Ti2Ni2InSb in P-4m2 / r²SCAN / density: 7.25 g/cm³ / energy above competing phases: -38 meV/atom / cohesive energy: 4.48 eV/atom
NaCl-type hafnium monoboride / GGA-PBE / density: 11.13 g/cm³ / energy above competing phases: 339 meV/atom / cohesive energy: 6.75 eV/atom / states at Fermi level: 0.54 per eV per atom; vs experiment: density 12.8 g/cm³ (cubic B1, theoretical, from lattice)
ZrNiGe half-Heusler / GGA-PBEsol / density: 7.495 g/cm³ / mean distance to the nearest neighbour: 2.521 Å / lattice constant a: 5.821 Å / mean distance from the Zr site to its 4 nearest neighbours: 2.521 Å
PdPtGe2Se2 in P21 / DFT-LDA / density: 9.39 g/cm³
WRuB2 in Amm2 / r²SCAN / density: 12.68 g/cm³ / energy above competing phases: 153 meV/atom / cohesive energy: 6.88 eV/atom / states at Fermi level: 0.58 per eV per atom
K3NaFe2O8 in P-3m1 / r2SCAN+U / density: 2.92 g/cm³ / energy above competing phases: 87 meV/atom
CdMn2O3 in Cc / r2SCAN+U / density: 5.24 g/cm³ / energy above competing phases: 38 meV/atom
Cs2ScInBr6 in P-6m2 / r2SCAN+rVV10 / density: 3.93 g/cm³ / energy above competing phases: 68 meV/atom / cohesive energy: 3.48 eV/atom
ScSn2 in I41/amd / r²SCAN / density: 6.64 g/cm³ / energy above competing phases: -10 meV/atom / cohesive energy: 3.99 eV/atom / states at Fermi level: 0.47 per eV per atom
MgMnVTe3 in P-6c2 / r²SCAN / density: 5.75 g/cm³ / energy above competing phases: 45 meV/atom / cohesive energy: 3.45 eV/atom
Ca5AuBi3 in P63/mcm / r²SCAN / density: 6.29 g/cm³ / cohesive energy: 3.34 eV/atom / states at Fermi level: 0.06 per eV per atom
AuI2Cl in P-421m / DFT-LDA / density: 6.60 g/cm³
TiRe4OsN2 in P-6m2, spin-restricted / r²SCAN / density: 17.38 g/cm³ / cohesive energy: 7.09 eV/atom / states at Fermi level: 0.404 per eV per atom
Ca4P2Te in R-3m / r2SCAN+rVV10 / density: 2.95 g/cm³ / energy above competing phases: 22 meV/atom / cohesive energy: 4.12 eV/atom
Zr2I3Br in Pmn21 / r2SCAN+rVV10 / density: 5.78 g/cm³ / energy above competing phases: 13 meV/atom / cohesive energy: 4.12 eV/atom
half-Heusler NbRuSb / GGA-PBEsol / density: 9.141 g/cm³ / mean distance to the nearest neighbour: 2.651 Å / lattice constant a: 6.122 Å / mean distance from the Nb site to its 4 nearest neighbours: 2.651 Å; vs experiment: a = 6.137 Å (experimental value quoted from Evers et al.)